[HSE06] MoTiNa2O6 [P-1]: calculated direct band gap = 4.51 eV, crystallographic density Dx = 3.83 g/cm3
[HSE06] FePO4-II: calculated direct band gap = 3.42 eV
[r2SCANh] Ca3AsN [Pm-3m]: calculated direct band gap = 1.59 eV, crystallographic density Dx = 3.26 g/cm3
[HSE06] rutile SnO2: calculated direct band gap = 2.93 eV, calculated band gap with SOC = 2.94 eV, crystallographic density Dx = 6.94 g/cm3, formation energy ΔEcp relative to the most competing phases = -459 meV per atom [experiment: band gap 3.5 eV (rutile), band gap 3.6 eV (n-type), density 6.9 g/cm³ (tetragonal)]
[HSE06] BeNaP [Pnma]: calculated direct band gap = 2.43 eV
[r2SCAN] chalcopyrite InLiSe2: calculated direct band gap = 2.12 eV [experiment: InLiSe2 (Pna21): band gap 2.83 eV (300 K, UV-vis-NIR transmission)]
[r2SCAN] BaCdCO3F2 [P6_3/m]: calculated direct band gap = 4.39 eV
[HSE06] MgBr2 [Fd-3m]: calculated direct band gap = 5.63 eV [experiment: MgBr2 (P-3m1): band gap 8.2 eV]
[r2SCAN+D4] S2O3Cl3 [C2]: calculated direct band gap = 2.56 eV
[HSE06] ReNa5O6 [C2/m]: calculated direct band gap = 3.74 eV
[r2SCAN+U] FeMnY2O6 [P31m]: calculated direct band gap = 1.35 eV
[HSE06] Cu2SnS3 [Imm2]: calculated direct band gap = 0.51 eV
[HSE06] Bi2O2S [Pnnm]: calculated direct band gap = 1.94 eV
[HSE06+D3] BiTeBr [P3m1]: calculated direct band gap = 1.59 eV, crystallographic density Dx = 7.00 g/cm3 [experiment: smallest direct gap 0.5 eV (295 K, absorption edge), density 6.65 g/cm³ (experimental density)]
[HSE06] CsNa2Pb2F7 [I4/mmm]: calculated direct band gap = 4.33 eV
[HSE06] AgKSe [P6_3/mmc]: calculated direct band gap = 1.13 eV